Within r2SCANh, CsF3Xe in P63/mmc is found to have a theoretical band gap of 2.56 eV.
As measured, CdI2 (P-3m1) has a band gap of 3.48 eV (an indirect gap, at 77 K, by optical absorption, on a single crystal). 2H-cadmium iodide in P-3m1 was studied in G0W0 with spin-orbit coupling, where its theoretical band gap equals 3.63 eV.